rhombohedral LaAlO3 (space group R-3c) by DFT-PBE => elastic tensor component C33 355 GPa, elastic tensor component C44 107 GPa, elastic tensor component C66 94.9 GPa; vs observed: C33 = 411 GPa (Brillouin scattering and ultrasound), C44 = 121 GPa (Brillouin scattering and ultrasound), C66 = 93 GPa (Brillouin scattering and ultrasound)
Na2LiSc3Se6 (space group C2/m) by DFT-r2SCAN => size of the Li NMR quadrupolar coupling CQ 0.018 MHz, position of the highest-frequency peak in the lithium NQR spectrum 0.009 MHz